Computed values

K3MoO3F3 (R3), Cl_O center, 1 in 12 / GGA-PBEsol (remark: doubtful: two programs disagree under PBEsol) / largest spin moment on one atom: 0.475 μB
Cs2RuCl2Br4 (I4/mmm) / r²SCAN / largest spin moment on one atom: 1.580 μB
PuCl3(0001) surface (P6_3/m), 4.2 Å film / r²SCAN / largest spin moment on one atom: 4.732 μB
Cr4SnS8 (F-43m), spins up-up-down-down / DFT-LDA / largest spin moment on one atom: 2.364 μB / energy relative to the parallel start: 22.68 meV per Cr atom
NdSBr (P4/nmm) / HSE06+SOC / largest spin moment on one atom: 2.807 μB / largest orbital moment on one atom, in size: 2.482 μB
TaNbVO6 (Cm), spins 120° spiral / WC / largest spin moment on one atom: 1.962 μB / energy relative to the parallel start: 6.786 meV per V atom
Ce2O2S (P-3m1), +3% biaxial strain in the (0001) plane / GGA-PBEsol / largest spin moment on one atom: 0.800 μB / energy relative to the unstrained cell: 19.55 meV/atom / mean in-plane stress, positive in tension: 5.520 GPa
H2MnPCO6 (C2/m) / r²SCAN+rVV10 / largest spin moment on one atom: 4.421 μB
Fr2TlRhF6 (Fm-3m), Zn_Tl center, 1 in 4 / HSE / largest spin moment on one atom: 0.422 μB / theoretical gap between filled and empty levels: 0.721 eV
CoZrO3 (R-3) / HSE / largest spin moment on one atom: 2.704 μB
Mn2SeTe (Cm) / HSE / largest spin moment on one atom: 4.481 μB
Sc2V2AsP3O16 (Cm), spins alternating (001) planes / r²SCAN / largest spin moment on one atom: 1.862 μB / energy relative to the ferromagnetic start: -2.91 meV per V atom
Eu3Hf2S7 (Cccm) / PBE+U / largest spin moment on one atom: 6.740 μB
HgCr2O4 (I4_1/amd), -3% biaxial strain in the (100) plane, other dimensions held / GGA-PBEsol / largest spin moment on one atom: 2.267 μB / energy relative to the unstrained cell: 25.91 meV/atom / mean in-plane stress, positive in tension: -12.79 GPa; vs expt.: HgCr2O4 (Fd-3m): ordered moment 1.74 μB (for Cr, assuming a single magnetic phase, at a low temperature, by neutron diffraction, on a polycrystal)
NiC2N2S2 (C2/m) / optB88-vdW / largest spin moment on one atom: 1.299 μB; vs expt.: ordered moment 1.75 μB (for Ni, at 1.5 K, by neutron diffraction, on a powder)
Pb2Mn2S3Te (Pm) / PBEsol+SOC / largest spin moment on one atom: 4.046 μB / largest orbital moment on one atom, in size: 0.021 μB